{"formula": "Cu-Au-Zn compound Cu2AuZn3", "sg": "Cmmm", "xc": "r²SCAN", "N_3d(E_F) of Cu in states/(eV·Cu atom)": 0.074, "N_5d(E_F) of Au in states/(eV·Au atom)": 0.060, "N_3d(E_F) of Zn in states/(eV·Zn atom)": 0.006}
{"formula": "ordered Sr0.5Ca0.5O2", "sg": "P2/c", "xc": "HSE", "lowest ω_opt(Γ) (< 0 if imaginary) [cm-1]": 98.81}
{"formula": "Bi2TeS2", "sg": "R3m", "case": "temperature: 900, bands: hse06, carriers: holes, doping: 19", "xc": "r2SCAN's bands fitted to HSE06's (with spin-orbit coupling)", "E_g of the adopted band structure in HSE06 with spin-orbit interaction [eV]": 0.31}
{"formula": "Sr-Mg-Bi compound Sr2MgBi2", "sg": "Cmc2_1", "xc": "B3LYP", "theoretical lowest direct band-gap energy E_dir [eV]": 1.517}
{"formula": "CdSe (0001) contacted by HfC", "xc": "r2SCAN with HSE06 band edges", "remark": "this method failed a lab check: a barrier's change between two contacts on one III–V crystal; this method failed a lab check: a barrier's change between two nitrides or other such compounds on Si or Ge", "electron Schottky barrier [eV]": -0.25, "hole Schottky barrier [eV]": 1.66}
{"formula": "Fe (110) on top of B-type pentoxide-structured Nb2O5 (100)", "xc": "r2SCAN+rVV10", "interlayer distance at the interface [angstrom]": 1.59}
{"formula": "TaV3O10", "sg": "P1", "xc": "GGA-PBEsol", "formation enthalpy [eV per atom]": -2.38}
{"formula": "Sn2Te2Se", "sg": "R-3m", "xc": "r2SCAN+rVV10", "Re(ε) at 633 nm": 3.2, "ε″(633 nm)": 18}
{"formula": "a-(HfO2)0.78(SiO2)0.17(ZrO2)0.05", "xc": "r2SCAN with HSE06's shift", "remark": "a learned potential made the glass", "theoretical Tauc gap energy E_T [eV]": 5.56, "refractive index at 633 nm": 1.993}
{"formula": "Au14SbAs", "sg": "Amm2", "xc": "r²SCAN", "theoretical band gap [eV]": 0.00}
{"formula": "uranium copper antimonide U3Cu3Sb4", "sg": "I-43d", "xc": "HSE", "theoretical band gap [eV]": 0.35}
{"formula": "Rh-Co-Ni-Al compound RhCoNi4Al6", "sg": "Pmm2", "case": "zinc dopant on a nickel site (Zn_Ni) (site 4 of 4), site fraction 1/8", "xc": "r²SCAN", "lattice parameter a [angstrom]": 2.909, "lattice constant b [angstrom]": 5.749, "unit cell dimension c [angstrom]": 8.749, "⟨d_NN⟩ (dopant site, 8-fold coordination) [angstrom]": 2.556, "ΔV/V (per-atom volumes) [%]": 1.495}
{"formula": "Os3Ru on amorphous Al2O3", "xc": "r2SCAN with HSE06 band edges", "remark": "a learned potential made the glass; doubtful", "hole Schottky barrier [eV]": 3.85}
{"formula": "cadmium beryllium oxide Cd2BeO3", "sg": "Cmc2_1", "xc": "r²SCAN", "wavenumber shift per unit pressure of the highest-lying mode [cm-1/GPa]": 8.8, "mode Grüneisen parameter of the highest-frequency phonon": 1.59, "minimum mode Grüneisen parameter for frequencies at or above 50 cm-1": -1.1, "modulus of volume elasticity [GPa]": 138}
{"formula": "In-Bi compound In3Bi", "sg": "I4/mmm", "xc": "r2SCAN+rVV10", "ε_2^inter(3 eV)": 11, "ε_2^inter(5 eV)": 1.8}
{"formula": "magnesium manganese oxide MgMnO2", "sg": "R-3m", "xc": "HSE", "ε_∞": 3.72, "refractive index": 1.93, "Δn": 0.015, "reflectance in the transparent region below the gap": 0.101, "electronic polarizability volume [Å³ per formula unit]": 4.61}
{"formula": "CsPbInF6", "sg": "Imma", "xc": "r²SCAN", "DOS effective mass m_d* of the conduction band [m_0]": 1.0, "N_C (300 K) [per cm³]": 2.6e+19, "energy separation to the next conduction band [eV]": 1.26, "effective mass of holes [m_0]": 2.6, "valence-band density-of-states effective mass [m_0]": 8.1, "VB effective density of states at 300 K [per cm³]": 5.8e+20}
{"formula": "polar orthorhombic zirconium dioxide", "case": "antimony dopant on a zirconium site (Sb_Zr), site fraction 1/16", "xc": "AM05", "theoretical largest energy gap near the Fermi level [eV]": 1.859, "theoretical energy gap between occupied and unoccupied states [eV]": 0.212, "measured": "undoped ZrO2 (P21/c): band gap = 5.5 eV"}
{"formula": "BiMgCdAlTe2", "sg": "P3m1", "xc": "r2SCAN+rVV10", "theoretical minimum direct band gap [eV]": 0.81}
{"formula": "zirconium tin oxide Zr15SnO32", "sg": "P1", "xc": "r²SCAN", "theoretical density [g cm⁻³]": 5.86, "E_hull (compound itself excluded from the hull) [meV atom⁻¹]": 11, "E_coh per atom [eV per atom]": 7.35}
{"formula": "potassium cerium silver telluride KCeAgTe4", "sg": "Pmmn", "xc": "r2SCAN+rVV10", "N_4d(E_F) of Ag in states/(eV·Ag atom)": 0.17, "N_5d(E_F) of Ce in states/(eV·Ce atom)": 0.034, "N_4f(E_F) of Ce in states/(eV·Ce atom)": 0.54, "N_5s(E_F) of Te in states/(eV·Te atom)": 0.011, "N_5p(E_F) of Te in states/(eV·Te atom)": 0.35}
{"formula": "C5N4", "sg": "R3c", "case": "sheared by +2.25% between the [1-100] and [11-20] axes", "xc": "HSE06+D3", "mean nearest-neighbour distance [angstrom]": 1.185, "shortest N–neighbor distance in the first coordination shell [angstrom]": 1.147, "maximum distance from N to its first-shell neighbors [angstrom]": 1.148}
{"formula": "Cr-Rh-Ir compound CrRh2Ir5", "sg": "I4/mmm", "xc": "r²SCAN", "N_3d(E_F) of Cr in states/(eV·Cr atom)": 0.71, "N_4d(E_F) of Rh in states/(eV·Rh atom)": 1.04, "N_5d(E_F) of Ir in states/(eV·Ir atom)": 0.79}
{"formula": "indium arsenide", "case": "hafnium dopant on an indium site (Hf_In), under the most favorable growth conditions for the defect", "xc": "r2SCAN+rVV10 with HSE06 band edges", "remark": "further charges may be stable", "E_f(q = +1, E_F = E_VBM) [eV]": 0.94, "E_f(q = 0, E_F = E_VBM) [eV]": 1.36}